Computed values

Calculations on NbGa3 [I4/mmm, no. 139] with r2SCAN with the coupling to phonons yield a Sommerfeld constant γ from r2SCAN of 1.66 mJ/(mol K²).
With GW (G₀W₀@PBE), we obtain for brucite MgH2O2 a calculated min. direct gap of 7.465 eV.
With DD-r2SCANH with spin-orbit coupling, we obtain for CuBO2 [R-3m] a DD-r²SCANH E_g(min. direct) − E_g(fundamental) of 0.31 eV.
Calculations on diamond cubic Si [Fd-3m, no. 227] (at 4 GPa) with DFT-PBEsol (remark: doubtful) yield a mean coefficient of linear thermal expansion at T = 300 K of 1.033 ×10⁻⁶ K⁻¹. In the lab, Si (Fd-3m) at ambient pressure shows a linear thermal expansion coefficient of 2.6 10⁻⁶/K (300 K).
With DFT (r2SCAN), we obtain for ZrVO3(PO4) [P-1, no. 2] a volume of 17.5 Å^3/atom.
Calculations on As4P3I3 [Cm, no. 8] with PBE+D3(BJ) yield a volume of 26.3 Å^3/atom.
Calculations on GeO [Pnma] with r2SCAN+D4 yield a calculated VBM–CBM gap of 1.55 eV.
Calculations on Cs2Li2TiTe4 [P42/mcm] with DFT-PBE yield a density ρ of 4.08 g/cc, an energy above the lowest-energy combination of other phases of -31 meV atom⁻¹ and a cohesive energy per atom of 3.20 eV per atom.